Simulation summary

With r2SCAN+rVV10, we obtain for Sm₆Ge₃Se₁₄ (P3) a bulk modulus K of 63 GPa.

With r2SCAN, we obtain for Li₁₅Si₄ (I4̄3d) a bulk modulus K of 30 GPa. Measurements on it find a bulk modulus of 28.4 GPa (powder, 295 K, synchrotron XRD in a diamond anvil cell).

Calculations on Hf₂Zn₂Ga (Cmmm) with r2SCAN yield a bulk modulus K of 124 GPa.

With r2SCAN, we obtain for Mg₂CdO₃ (P3̄m1) a bulk modulus K of 158 GPa.

Calculations on InAl₂AsPSb (C2) with revPBE0 yield a bulk modulus K of 65 GPa.

Calculations on RbZnInBr₆ (P312) with PBEsol yield a bulk modulus K of 15 GPa.

Calculations on Sn₅SiO₃ (P2₁) with PBEsol yield a bulk modulus K of 32 GPa.

Calculations on BaCuPTe4 (I-4) with r2SCAN yield a bulk modulus K of 24 GPa.